{"formula": "ScIrGa(100) slab", "sg": "No. 62", "case": "t_film = 9.5 Å", "xc": "hybrid DFT (HSE06)", "remark": "doubtful: it includes the strain energy of another functional's geometry", "surface energy per unit area [J m⁻²]": 1.60}
{"formula": "TiPd12Al3", "sg": "No. 123", "xc": "DFT (r2SCAN)", "reflectivity (450 nm) [%]": 59, "reflectivity (550 nm) [%]": 66, "reflectivity (633 nm) [%]": 65, "reflectivity (650 nm) [%]": 64}
{"formula": "YIrPtSi2", "sg": "No. 129", "xc": "DFT (r2SCAN)", "C_abs/V of a small sphere in water (400–700 nm) [μm²/μm³]": 16, "C_abs/V of a small sphere in water (700–1350 nm) [μm²/μm³]": 7.5}
{"formula": "Cs3NaBe2Cl8", "sg": "No. 164", "xc": "r²SCAN+rVV10 shifted to the HSE06 gap", "refractive index at 589 nm (E ⊥ c)": 1.66, "nc(589 nm)": 1.67}
{"formula": "Bi4MgO8", "sg": "No. 2", "case": "valence-band holes", "xc": "HSE06 + SOC", "thermopower at room temperature for a doping level of 1e+18 cm⁻³ [μV/K]": 614, "thermopower at room temperature for a doping level of 1e+19 cm⁻³ [μV/K]": 417, "thermopower at room temperature for a doping level of 1e+20 cm⁻³ [μV/K]": 231, "thermopower at room temperature for a doping level of 1e+21 cm⁻³ [μV/K]": 92}
{"formula": "Zr3Ru2Au", "sg": "P4/mmm", "xc": "DFT (r2SCAN)", "bulk elastic modulus [GPa]": 171}
{"formula": "C15H12ClFN2O5", "sg": "No. 2", "xc": "hybrid DFT (HSE06)", "theoretical minimum direct band gap [eV]": 3.09, "theoretical Eg^SOC [eV]": 3.09}
{"formula": "CaBi2Te4", "sg": "R-3m", "xc": "r²SCAN+rVV10", "average on-site IFC (Ca) [N/m]": 64, "average on-site IFC (Bi) [N/m]": 76, "average on-site IFC (Te) [N/m]": 69}
{"formula": "ThCo2Ni3(010) slab", "sg": "No. 65", "xc": "BEEF-vdW, on RPBE's structures", "adsorption energy ΔE_ads of OH calculated with the BEEF-vdW functional [eV]": -1.86, "E_ads(Cl) from BEEF-vdW [eV]": -2.63, "difference in adsorption energies (Cl minus OH) at the BEEF-vdW level [eV]": -0.78}
{"formula": "HgCdTe2(001) (P-4m2) [zincblende (100)]/CdTe(100) (F-43m) heterojunction", "xc": "hybrid DFT (HSE06)", "remark": "not checked against measurements", "ΔEv (HgCdTe2 relative to CdTe) [eV]": 0.19, "ΔEc (HgCdTe2 relative to CdTe) [eV]": -0.65}
{"formula": "MnPd4Pt4", "sg": "No. 139", "xc": "DFT (r2SCAN)", "average QTAIM charge of Mn [e]": 1.09, "average QTAIM charge of Pd [e]": 0.01, "average QTAIM charge of Pt [e]": -0.29}
{"formula": "FePt3B2", "sg": "No. 42", "xc": "HISS", "magnetization M [μB/atom]": 0.61}
{"formula": "TaNbMo6", "sg": "No. 123", "case": "+2% equibiaxial strain in (100)", "xc": "DFT (LDA)", "DOS within ~0.2 eV of EF [states/eV per atom]": 0.513}
{"formula": "Mn3Fe", "sg": "No. 47", "xc": "DFT (r2SCAN)", "modulus of rigidity (G) [GPa]": 54.7, "E-modulus [GPa]": 135, "ν": 0.23, "volumetric mass density [g/cc]": 6.92, "modulus of hydrostatic compression [GPa]": 83.7, "AU": 3.9}
{"formula": "TiCu3Al8", "sg": "No. 21", "case": "pressure: 6 GPa", "xc": "PET-MAD-S 1.6 (machine-learned potential)", "mean atomic volume [Å^3/atom]": 14.7}
{"formula": "rhombohedral BaTiO3", "xc": "r²SCAN with the gap of HSE06, with independent particles", "film k at 193 nm": 1.39, "optical constant n of the film at a wavelength of 193 nm": 1.72}
{"formula": "PrCoIn5", "sg": "No. 123", "xc": "DFT (r2SCAN)", "remark": "metallic, and in good metals electrons carry most of the heat", "Pugh ratio (K/G)": 1.67, "speed of sound (longitudinal) [km/s]": 3.91, "vt [km/s]": 2.26, "mean acoustic wave velocity [km/s]": 2.50, "TD [K]": 262, "minimum lattice contribution to the thermal conductivity [W m-1 K-1]": 0.58}
{"formula": "ScCrNi4", "sg": "No. 216", "xc": "DFT (r2SCAN)", "formation energy per atom [eV/atom]": -0.25}
{"formula": "Sr2TaN3", "sg": "C2/c", "case": "holes", "xc": "HSE06 + SOC", "thermopower at 900 K for a doping level of 1e+18 cm⁻³ [μV/K]": 784, "thermopower at 900 K for a doping level of 1e+19 cm⁻³ [μV/K]": 585, "thermopower at 900 K for a doping level of 1e+20 cm⁻³ [μV/K]": 387, "thermopower at 900 K for a doping level of 1e+21 cm⁻³ [μV/K]": 191}
{"formula": "Ni3B on Ga2AsP(001)", "xc": "r²SCAN with HSE06 band edges", "remark": "this method failed its lab check", "Ec − EF at the interface [eV]": 1.05, "EF − Ev at the interface [eV]": 0.75}
{"formula": "KAs2F7", "sg": "P21/c", "xc": "r²SCAN+rVV10", "average QTAIM charge of K [e]": 0.91, "average QTAIM charge of As [e]": 2.08, "average QTAIM charge of F [e]": -0.72}
{"formula": "C4H14CuK2N6O8", "sg": "No. 14", "xc": "r²SCAN+rVV10 shifted to the HSE06 gap", "lowest photon energy with direct absorption coefficient α_dir ≥ 1 μm⁻¹ [eV]": 5.90, "theoretical optical absorption onset relative to Eg [eV]": 1.64, "lowest photon energy with direct absorption coefficient α_dir ≥ 10 μm⁻¹ [eV]": 6.25, "direct absorption coefficient at 589 nm [per μm]": 0.00, "ideal solar cell efficiency for a 0.5 μm thick absorber with direct absorption only [%]": 0.0}
{"formula": "Y3Mg3Pt2Ga", "sg": "No. 189", "xc": "DFT (r2SCAN)", "mean atomic volume [Å^3/atom]": 21.6}
{"formula": "LiLaAl4Si4", "sg": "No. 164", "xc": "r²SCAN, with independent particles", "film k at 365 nm": 3.20, "optical constant n of the film at a wavelength of 365 nm": 4.02}
{"formula": "La21Mn8Si7C12", "sg": "No. 225", "xc": "DFT (r2SCAN)", "remark": "metallic, and in good metals electrons carry most of the heat", "Pugh ratio (K/G)": 1.63, "speed of sound (longitudinal) [km/s]": 4.57, "vt [km/s]": 2.66, "mean acoustic wave velocity [km/s]": 2.95, "TD [K]": 313, "minimum lattice contribution to the thermal conductivity [W m-1 K-1]": 0.70}
{"formula": "Cs3CaNp2O9", "sg": "No. 156", "xc": "r²SCAN+U", "mean Bader atomic volume of cesium [Å3]": 28.7, "mean Bader atomic volume of calcium [Å3]": 12.8, "mean Bader atomic volume of neptunium [Å3]": 13.8, "mean Bader atomic volume of oxygen [Å3]": 14.5}
{"formula": "AuCrSe2", "sg": "R3m", "xc": "DFT (r2SCAN)", "max. atomic moment [μB]": 2.94, "Js [T]": 0.00, "lowest energy among non-FM spin configurations, referenced to FM [meV per magnetic atom]": -4}
{"formula": "Hf2SnGeO8", "sg": "Pmmn", "xc": "TPSS", "remark": "doubtful: it includes the strain energy of another functional's geometry", "energy relative to the Immm ordering [meV per atom]": 25.76}
{"formula": "VMo5Ge2", "sg": "No. 115", "case": "neutral interstitial O atom (O(i)), 32-atom simulation cell", "xc": "BEEF-vdW", "DOS within ~0.4 eV of EF [states/eV per atom]": 0.533}
{"formula": "Ag2MoO5", "sg": "C2/c", "xc": "DFT (r2SCAN)", "electron density-of-states effective mass [mₑ]": 10, "effective density of states in the conduction band at room temperature [cm⁻³]": 8.2e+20, "gap to the next-higher conduction band in the same spin channel [eV]": 0.01, "hole effective mass mh* [mₑ]": 1.2, "m*_DOS,h [mₑ]": 2.8, "VB effective density of states at room temperature [cm⁻³]": 1.2e+20}
{"formula": "wurtzite GaN", "sg": "No. 186", "xc": "DFT (r2SCAN)", "Pugh ratio (K/G)": 1.72, "speed of sound (longitudinal) [km/s]": 7.56, "vt [km/s]": 4.33, "mean acoustic wave velocity [km/s]": 4.81, "TD [K]": 636, "minimum lattice contribution to the thermal conductivity [W m-1 K-1]": 1.8, "observed": "longitudinal speed of sound 8 km/s (wurtzite), transverse speed of sound 4.44 km/s (from the single-crystal elastic constants), mean speed of sound 4.939 km/s (single crystal, average of measured single-crystal elastic constants), Debye temperature 600 K (298 K)"}
{"formula": "Heusler Ni2ZrGa", "sg": "No. 225", "xc": "DFT (r2SCAN)", "superconducting critical temperature Tc at μ* = 0.10 [K]": 10, "superconducting critical temperature Tc at μ* = 0.16 [K]": 7.9}